Task: estimate the vdW-DF-cx result for Al₃P₂Bi (space group P4̄m2) (lattice fixed to that of Al₃P₂Sb) (remark: doubtful: the gap is so narrow that the bands may be crossed or inverted).
Answer: theoretical band gap 0.11 eV

Task: estimate the DFT-r2SCAN result for NaNbS2 (space group P63/mmc).
Answer: mean electron effective mass 0.64 electron masses

Task: estimate the DFT-r2SCAN result for CdPb₃S₃Se (space group Pmmm).
Answer: hole mass (harmonic mean over directions) 0.110 m_e

Q: What does DFT-HSE06 give for FeCo₃Si₂ (space group C2/m) (ordered C2/m structure with 41% unlike-atom pairs)?
A: The net magnetic moment is 0.93 μB per atom.

Q: What does rev-vdW-DF2 give for Sb₂AsS₂ (space group C2/m)?
A: The net magnetic moment is 0.00 μB per atom.

Task: estimate the DFT-r2SCAN result for a (101)-oriented La₂O₂Te surface (space group I4/mmm) (terminated by half a plane of Te, with O beneath, from the bulk band edges).
Answer: surface electron affinity 2.68 eV

Task: estimate the r2SCAN+rVV10 result for C6H7IO3 (space group P21).
Answer: energy above hull 261 meV/atom, cohesive energy 4.61 eV/atom, density 2.36 g/cm³ and formation energy with spin-orbit coupling -0.335 eV/atom

Task: estimate the r2SCAN+rVV10 result for Fm-3m HgF2(100) on Fm-3m CaSe(100).
Answer: work of separation 1.24 J/m², shortest distance across 2.16 Å and interface dipole 1.95 eV

Task: estimate the DFT-r2SCAN result for Ba2Pd2In (space group Cmmm).
Answer: volume 29.5 Å³ per atom

Task: estimate the DFT-r2SCAN result for ZrRhCu (space group Cmcm).
Answer: reflectance (450 nm) 51 %, reflectance (550 nm) 52 %, reflectance (633 nm) 55 % and reflectance (650 nm) 56 %

Task: estimate the r2SCAN+U result for Sr₂FeAsO₆ (space group Fm3̄m).
Answer: theoretical least direct gap slope with log volume -4.23 eV, log moment slope with log volume 0.00 and hydrostatic bulk modulus 177 GPa

Q: What does DFT-HSE06 give for a neutral Al antisite on the Ag site (next to 2 Ag, 6 Al and 4 Co) in Co₃Ag₂Al₃ (space group C2) (32 atoms per supercell, pure elements as reference) (remark: doubtful: it includes the strain energy of another functional's geometry)?
A: The formation energy is -0.70 eV.

Q: What does DFT-r2SCAN give for PrCu₂Si₂ (space group I4/mmm)?
A: The shear modulus is 78.9 GPa, the Young's modulus is 193 GPa, the Poisson ratio is 0.23, the density is 6.49 g/cm³, the hydrostatic bulk modulus is 118 GPa and the universal anisotropy index is 0.18.

Task: estimate the r2SCAN with hybrid band edges result for the La₀.₉Hf₀.₁O₁.₅₅/GaN interface (remark: a learned potential made the glass).
Answer: hole barrier 0.216 eV

Task: estimate the r2SCAN with HSE06 band edges result for N replacing O in alpha-Li₃BO₃ (atomic position 4e: 0.14, 0.17, 0.72).
Answer: emission width at 300 K (electron capture at charge 0) 0.84 eV

Task: estimate the DFT (LDA) result for MgCd₂Se₃ (space group Cmc2₁) (+2% biaxial (001) strain at constant perpendicular cell length).
Answer: theoretical band gap 0.89 eV

Task: estimate the BEEF-vdW result for TaW6Al (space group P4/mmm).
Answer: density of states within about 0.4 eV of the Fermi level 0.702 states/eV per atom

Task: estimate the r2SCAN + SOC result for mobile electrons in RuAsP (space group Pmn2₁) (remark: The undoped crystal's own electrons and holes change the coefficient by 10 μV/K or more up to 10¹⁸ per cm³ at 600 K and up to 10¹⁹ at 900 K, and the second set's often at heavier doping and lower temperature too. Those values, of which some even have their sign reversed, hang on the gap, and on giving electrons and holes the same relaxation time. r2SCAN usually makes a gap too narrow. HSE06 gives these bands a gap of 0.98 eV).
Answer: Seebeck coefficient at 300 K (doping 1e+18 per cm³) -531 μV/K, Seebeck coefficient at 300 K (doping 1e+19 per cm³) -335 μV/K, Seebeck coefficient at 300 K (doping 1e+20 per cm³) -156 μV/K and Seebeck coefficient at 300 K (doping 1e+21 per cm³) -43 μV/K

Q: What does DFT-r2SCAN give for KLiTlCl3 (space group P21/m)?
A: The r2SCAN gap without the coupling is 4.26 eV.

Task: estimate the DFT-r2SCAN result for CoZn (space group Pmma).
Answer: nearest neighbours (Co–Co) 2.48 Å and nearest neighbours (Zn–Zn) 2.51 Å

Experimentally, NaIn (Fd-3m) has a volume of 24.63 Å³/atom (diffraction).
Q: What does DFT-r2SCAN give for B32 NaIn?
A: The volume is 24.4 Å³ per atom.

Q: What does DFT-r2SCAN give for apatite-type Ba₅V₃O₁₂F (for T = 300 K)?
A: The median free path (heat carriers) is 30 nm, the median speed (heat carriers) is 2.2 km/s and the median lifetime (heat carriers) is 9.4 ps.

Task: estimate the DFT-r2SCAN result for a C–C defect pair (C_Al–C_Al) in alpha-Al₂O₃ (space group R3̄c) (remark: C_Al–C_Al(-4) may not be converged; C_Al–C_Al(-6) may not be converged).
Answer: transition level above valence band (-4/-6) 6.08 eV

Task: estimate the r2SCAN + SOC result for Au₂MnIn (space group P2/m).
Answer: spin magnetisation 0.69 T

Q: What does DFT-PBEsol give for ZrVO₄ (space group Pc) (remark: without LO-TO splitting)?
A: The highest zone-center phonon frequency is 713 cm⁻¹.

Task: estimate the DFT-HSE06 result for KFeTe2 (space group I-42d).
Answer: theoretical least direct gap 1.47 eV and theoretical band gap with spin-orbit coupling 1.26 eV

Q: What does DFT-r2SCAN give for Ta₄GeC₂N (space group P6̄m2)?
A: The states at the Fermi level is 0.32 per eV per atom.

Q: What does DD-r2SCANH with spin-orbit coupling give for Bi₃ScO₆ (space group R3̄)?
A: The excess of the least direct gap over the band gap by DD-r2SCANH is 0.08 eV.

Q: What does HSE06 + SOC give for Ag3Sc3TiS8 (space group R-3m)?
A: The undoped conductivity over relaxation time (900 K) is 0.00091 ×10¹⁸ per Ω m s.

Task: estimate the DFT-r2SCAN result for Ta₃Li₂ (space group I4/mmm).
Answer: lowest optical phonon at the zone centre (negative if imaginary) 89.17 cm⁻¹

Q: What does DFT-r2SCAN give for Zn₄Si₁₀O₂₃F₂ (space group C2)?
A: The static dielectric constant is 4.4.

Task: estimate the DFT-PBEsol result for ordered PbHf₀.₅Zr₀.₅O₃ (space group P1).
Answer: bulk modulus 110 GPa